compound & space group & system & functional & remark & result & expt. \\
\hline
(10-10) hexagonal antiperovskite Ba3SbN surface & - & - & r2SCAN+rVV10 & - & valence band maximum below the vacuum level 3.3 eV & - \\
Ga3 Ni2 Pd1 Sc3 & P-62m, no. 189 & - & r²SCAN & - & principal component of the electric field gradient at the gallium site -5.62 ×10²¹ V/m²; gallium electric field gradient (EFG) asymmetry parameter 0.91; Ga quadrupolar coupling constant C_Q (absolute value) 23.3 MHz; position of the highest-frequency peak in the gallium NQR spectrum 13.1 MHz & - \\
Ba3 Pt2 Sn7 & Cmmm, no. 65 & - & r²SCAN & - & bulk modulus K 56 GPa & - \\
Al3 Ba3 N5 & P-1, no. 2 & - & r²SCAN & - & calculated direct band gap 2.23 eV & - \\
Ge1 S4 Sn2 & P2_1/c, no. 14 & - & r2SCAN+rVV10 & - & conduction-band effective mass 0.57 mₑ & - \\
Al1 Cu3 & R-3m, no. 166 & - & r²SCAN & - & Al quadrupolar coupling constant C_Q (absolute value) 0.927 MHz; position of the highest-frequency peak in the aluminum NQR spectrum 0.278 MHz & - \\
C13H18O3 & P2_1, no. 4 & - & r2SCAN+rVV10 & - & DOS effective mass m_d* of the conduction band 8.8 mₑ; effective DOS N_c (T = 300 K) 6.5e+20 cm⁻³; energy separation between the two lowest conduction bands 0.01 eV; hole effective mass m_p* 12 mₑ; density of states effective mass of holes 10 mₑ; valence band effective density of states N_v at room temperature 8.3e+20 cm⁻³ & - \\
Cu3VO4 & P-3m1 & - & HSE06+D3(BJ) & - & calculated VBM–CBM gap 2.2 eV & Cu3VO4 (I-42m): optical gap = 1.17 eV (roughly, at an unstated temperature, by diffuse reflectance, on a powder) \\
Mo1 N5 Si2 Ta1 & P3m1, no. 156 & - & r²SCAN & - & net spin moment 0.0 μ_B/atom & - \\
BaCuZn3 & Cmcm & - & r²SCAN & - & R at λ = 450 nm 60 %; R at λ = 550 nm 61 %; R at λ = 633 nm 64 %; R at λ = 650 nm 65 % & - \\
F6 Na2 Ti1 & P321, no. 150 & electrons in the conduction band & r2SCAN+SOC & The electrons are so heavy that they may hop rather than move in bands, which the calculation assumes & Seebeck coefficient at room temperature and a carrier concentration of 1e+18 cm⁻³ -781 uV/K; Seebeck coefficient at room temperature and a carrier concentration of 1e+19 cm⁻³ -583 uV/K; Seebeck coefficient at room temperature and a carrier concentration of 1e+20 cm⁻³ -384 uV/K; Seebeck coefficient at room temperature and a carrier concentration of 1e+21 cm⁻³ -186 uV/K & - \\
Y8C3O & R-3m & - & r2SCAN+rVV10 & - & exfoliation energy per unit area 121.5 meV/Å^2; exfoliation energy 447 meV atom⁻¹; Fermi-level DOS of the isolated layer 0.72 per eV per atom; monolayer work function 3.71 eV; net magnetic moment of the monolayer 1.74 μB per formula unit & - \\
InAl4Sb5 & Imm2 & (010) surface, ending in AlSb over AlSb and InSb & r2SCAN+rVV10 & - & surface energy γ 0.8 J m-2 & - \\
Ra2YRuO6 & Fm-3m & - & r²SCAN & - & conduction-band effective mass 0.92 mₑ & - \\
TlAgPtF6 & P312 & - & PBEsol & - & E_form -1.4 eV atom⁻¹ & - \\
YVO4 & I41/amd & - & r2SCAN0 & without LO-TO splitting & highest Γ-point phonon frequency 960 1/cm & highest zone-centre phonon = 891.1 cm⁻¹ (Raman) \\
face-centered cubic rhodium(111) deposited on hexagonal barium nickelate (10-10) & - & - & r2SCAN+rVV10 & - & shortest nearest-neighbour distance across the interface 1.98 Å; interface dipole potential 2.56 eV & - \\
(100) Cd1 S1 Se4 Zn4 surface & I-4m2, no. 119 & 6.0 Å film & LDA & - & valence band maximum below the vacuum level 5.6 eV & - \\
Hf3 In1 Ti1 & Cmcm, no. 63 & - & r²SCAN & - & avg. Bader vol. (Hf) 21.2 Å3; avg. Bader vol. (Ti) 14.9 Å3; avg. Bader vol. (In) 26.3 Å3 & - \\
As1 Ca1 & P-62m, no. 189 & electrons in the conduction band & r2SCAN+SOC & The undoped crystal's own electrons and holes change the coefficient by 10 μV/K or more up to 10¹⁹ per cm³ at 300 K, up to 10²⁰ at 600 K and up to 10²⁰ at 900 K, and the second set's often at heavier doping and lower temperature too. Those values hang on the gap, and on giving electrons and holes the same relaxation time. r2SCAN can close a real gap. HSE06 gives these bands a gap of 0.27 eV & (PF/τ)_max (300 K, abs(S) ≥ 100 μV/K) 19 ×10¹⁰ W/(m K² s); (PF/τ)_max (600 K, abs(S) ≥ 100 μV/K) 54 ×10¹⁰ W/(m K² s) & - \\
PdPb2 contact on AlGaN2(0001) & - & - & r2SCAN with HSE06 band edges & this method failed its lab check & electron Schottky barrier 1.47 eV; hole Schottky barrier 2.72 eV & - \\
hexagonal BaAl2O4 & P63 & (0001) surface, ending in BaO over Ba3O3 and, on the other side, ending in 3 Al over AlO3 & r²SCAN & - & surface energy γ̄ (mean of top and bottom surfaces) 1.21 J m-2; E − E_VBM of occupied surface states 0.80 eV; mean surface stress (f_xx + f_yy)/2 (tension positive) 0.0 N/m & - \\
C14H17ClN2O3 & P-1, no. 2 & - & r2SCAN+rVV10 & - & ΔE_hull 240 meV atom⁻¹; cohesive energy 4.73 eV atom⁻¹; ρ_calc 1.46 g/cm³ & - \\
La3 Mg1 O1 & Pm-3m, no. 221 & - & r²SCAN & - & relative increase in electrical resistivity with temperature at room temperature 0.35 % per K; electrical resistivity at 77 K 5.0 micro-ohm cm; lowest 8 nm nanowire resistivity among the three axes at room temperature 35 micro-ohm cm; current-weighted average electron MFP ⟨ℓ⟩ at room temperature 5.4 nm; transport relaxation time τ_tr (Drude model, 300 K) 9.8 fs; electronic part of the thermal conductivity at room temperature derived from the electrical resistivity via the W–F law 28 W m⁻¹ K⁻¹ & - \\